Mg₂SnAs₂Se (No. 119) by r²SCAN → shear modulus G 23 GPa, E 59 GPa
Pd₆CuAl₂ (No. 69) by r²SCAN → shear modulus G 59.9 GPa, E 161 GPa, Poisson's ratio 0.34, crystallographic density Dx 9.89 g/cm^3, incompressibility K 172 GPa, universal anisotropy index A^U 0.95
Sr4Pt3Cu (Pmm2) by r²SCAN → shear modulus G 24.1 GPa, E 62.1 GPa, Poisson's ratio 0.29, crystallographic density Dx 7.76 g/cm^3, incompressibility K 48.9 GPa, universal anisotropy index A^U 0.15
KLiNb2Se4 (P-3m1) by r2SCAN+rVV10 → shear modulus G 48 GPa, E 116 GPa
Sr₃Zn₄Ga₄ (No. 71) by r²SCAN → shear modulus G 30.7 GPa, E 76.4 GPa, Poisson's ratio 0.25, crystallographic density Dx 5.31 g/cm^3, incompressibility K 49.4 GPa, universal anisotropy index A^U 0.35
Sr₂EuMoO₆ (No. 14) by r²SCAN → shear modulus G 56.8 GPa, E 148 GPa, Poisson's ratio 0.31, crystallographic density Dx 6.00 g/cm^3, incompressibility K 128 GPa, universal anisotropy index A^U 0.26
SrMg₂Hf₂O₇ (No. 139) by r²SCAN → shear modulus G 96.7 GPa, E 242 GPa, Poisson's ratio 0.25, crystallographic density Dx 6.74 g/cm^3, incompressibility K 159 GPa, universal anisotropy index A^U 0.23
Cu₅AgAu₆ (No. 71) by r²SCAN → shear modulus G 28.7 GPa, E 80.9 GPa, Poisson's ratio 0.41, crystallographic density Dx 14.8 g/cm^3, incompressibility K 151 GPa, universal anisotropy index A^U 3.4
MnFeIn2O6 (P-6m2) by r2SCAN+U → shear modulus G 72 GPa, E 190 GPa
TiW2Rh9 (P4/mmm) by r²SCAN → shear modulus G 168 GPa, E 423 GPa, Poisson's ratio 0.25, crystallographic density Dx 13.2 g/cm^3, incompressibility K 287 GPa, universal anisotropy index A^U 0.28
Ag4TiTe4 (I-42m) by r2SCAN+rVV10 → shear modulus G 12.3 GPa, E 33.9 GPa, Poisson's ratio 0.37, crystallographic density Dx 6.35 g/cm^3, incompressibility K 45.2 GPa, universal anisotropy index A^U 0.34
AgMnO₄ (No. 14) by r²SCAN → shear modulus G 12 GPa, E 33 GPa
YAgSe₂ (No. 113) by r²SCAN → shear modulus G 28.2 GPa, E 72.8 GPa, Poisson's ratio 0.29, crystallographic density Dx 5.98 g/cm^3, incompressibility K 58.6 GPa, universal anisotropy index A^U 0.29 [experiment: YAgSe2 (orthorhombic, AgErSe2 type, P212121): density = 5.79 g/cm³ (X-ray density)]
ZnGa₃ON₃ (No. 156) by r2SCAN+rVV10 → shear modulus G 92 GPa, E 238 GPa
La₂Al₁₇ (No. 166) by r2SCAN+rVV10 → shear modulus G 32 GPa, E 85 GPa
Li₄SeO₅ (No. 87) by r²SCAN → shear modulus G 64 GPa, E 151 GPa
CuZnTi(PO₄)₃ (No. 161) by r²SCAN → shear modulus G 57.5 GPa, E 152 GPa, Poisson's ratio 0.32, crystallographic density Dx 3.60 g/cm^3, incompressibility K 144 GPa, universal anisotropy index A^U 0.25
Pd4Au (Immm) by r²SCAN → shear modulus G 44 GPa
Na₃PO₄ (No. 121) by r²SCAN → shear modulus G 24 GPa, E 63 GPa
AlVO₄ (No. 2) by r²SCAN → shear modulus G 60.4 GPa, E 155 GPa, Poisson's ratio 0.29, crystallographic density Dx 3.33 g/cm^3, incompressibility K 120 GPa, universal anisotropy index A^U 0.22
Hf4C3 (C2/m) by r2SCAN+rVV10 → shear modulus G 147 GPa, E 354 GPa
Rb₂ScF₅ (No. 12) by r²SCAN → shear modulus G 19.3 GPa, E 48.8 GPa, Poisson's ratio 0.26, crystallographic density Dx 3.73 g/cm^3, incompressibility K 33.6 GPa, universal anisotropy index A^U 0.14
Pb₂HfSnO₆ (No. 146) by r2SCAN+rVV10 → shear modulus G 28 GPa, E 70 GPa
Sc₂HfZr₂ (No. 63) by r²SCAN → shear modulus G 31.1 GPa, E 82.0 GPa, Poisson's ratio 0.32, crystallographic density Dx 6.34 g/cm^3, incompressibility K 74.8 GPa, universal anisotropy index A^U 1.3
Hf₂Si (No. 194) by r²SCAN → shear modulus G 72.0 GPa, E 184 GPa, Poisson's ratio 0.28, crystallographic density Dx 11.7 g/cm^3, incompressibility K 139 GPa, universal anisotropy index A^U 0.20 [experiment: Hf2Si (Al2Cu type, I4/mcm): density = 11.49 g/cm³]
orthorhombic SrSnO₃ (No. 62) by r2SCAN+rVV10 → shear modulus G 86 GPa, E 221 GPa
cuprite (Cu₂O) by r²SCAN → shear modulus G 7.4 GPa, E 21.8 GPa, Poisson's ratio 0.47, crystallographic density Dx 6.21 g/cm^3, incompressibility K 127 GPa, universal anisotropy index A^U 0.12 [experiment: shear modulus = 10.35 GPa (Cu2O type, Hill average from single-crystal elastic constants, ultrasonic pulse), Young's modulus = 30.1 GPa, Poisson's ratio = 0.453 (Cu2O type, 293 K, Hill average from single-crystal elastic constants, ultrasonic pulse), density = 6.1 g/cm³ (Cu2O type, 293 K, X-ray density), bulk modulus = 114.4 GPa (cubic cuprite-type)]
HfTiMn4 (R3m) by r²SCAN → shear modulus G 89 GPa
tetragonal SrNbO₃ by r²SCAN → shear modulus G 83 GPa
ScAlN2 (Pmc21) by r²SCAN → shear modulus G 57 GPa, E 152 GPa
La₄MgAg₃ (No. 47) by r²SCAN → shear modulus G 17.0 GPa, E 45.6 GPa, Poisson's ratio 0.34, crystallographic density Dx 6.56 g/cm^3, incompressibility K 48.1 GPa, universal anisotropy index A^U 1.3
Mg₃RuO₆ (No. 148) by r²SCAN → shear modulus G 63 GPa, E 165 GPa